DFT results

crystal & symmetry & theory & remark & result & measured \\
\hline
RuMo & P-3m1 & DFT-r2SCAN & - & average volume per atom 14.7 Å3/atom & - \\
hexagonal InTe & No. 194 & r2SCAN+rVV10 & - & hole effective mass in the heaviest direction 1.07 m_e; vertical energy spacing from the valence band edge to the next band below 1.01 eV; minimum energy separation to the next conduction band for states near the CBM 0.48 eV; minimum splitting between the top two valence bands near the VBM 0.87 eV & InTe (tetragonal, I4/mcm): hole mass = 0.26 m_e \\
monoclinic ordered GeTe$_{0.25}$Se$_{0.75}$ & No. 6 & r2SCAN+rVV10 & - & average volume per atom 24.6 Å3/atom & - \\
CaCN2 & R-3m & DFT (LDA) & without LO-TO splitting & highest optical phonon frequency at Γ 2115 cm-1 & highest zone-centre phonon = 2031 cm⁻¹ (powder, IR absorption) \\